DFT results

r2SCAN predicts that As$_{9}$Cu$_{3}$Ge$_{3}$Si$_{5}$ (P2) has a density of 4.81 g/cm³, a cohesive energy of 3.68 eV/atom and a states at Fermi level of 0.02 per eV per atom.
r2SCAN predicts that TiRh3H (Pm-3m) has a magnetic moment of 0.00 μB/atom.
r2SCAN predicts that GeInN$_{3}$Zn (P2$_{1}$) has a static dielectric constant of 11.3.
r2SCAN predicts that Mg3POBr (R3m) has a density of 3.06 g/cm³, an energy above competing phases of 255 meV/atom and a cohesive energy of 3.62 eV/atom.
In the lab, Cu (Fm-3m) shows a plasma energy of 8.8 eV (by fitting optical data). r2SCAN predicts that fcc copper has a density of states within about 0.2 eV of the Fermi level of 0.285 states/eV per atom, a mean Fermi velocity of 11.41 10⁵ m/s, a Drude plasma energy (mean over directions) of 9.261 eV and a resistivity times mean free path, ρλ (mean over directions) of 6.579 10⁻¹⁶ Ω m².
r2SCAN+U gives Co2Mn3O8 (P63mc) a magnetic moment of 0.23 μB/atom.
PBEsol gives GeO$_{8}$Ti$_{2}$Zr (P$\bar{4}$m2) (in the HfZrTi$_{2}$O$_{8}$ lattice) a calculated smallest direct gap of 1.446 eV.
As measured, GeO2 (P42/mnm) has a band gap of 4.68 eV (rutile). HSE06 predicts that rutile germanium oxide has a calculated band gap of 3.82 eV.
r2SCAN+U predicts that AcCe$_{3}$F$_{8}$Te$_{2}$ (P$\bar{6}$m2) has a density of 6.84 g/cm³ and an energy above competing phases of -1 meV/atom.
HSE06 gives sodium magnesium trifluoride (NaMgF$_{3}$) (R3c) a calculated band gap of 9.16 eV.
Experiment gives GaNi (Pm-3m) a volume of 12.09 Å³/atom (diffraction). LDA gives B2 GaNi a volume of 11.5 Å³/atom.
In the lab, unstrained HfO2 (phase not stated) shows an electronic permittivity of 4 (refractive index squared). PBEsol predicts that t-hafnium dioxide (biaxial ε$_{∥}$ = +0.8%, (001) plane) has a mean electronic relative permittivity of 5.141.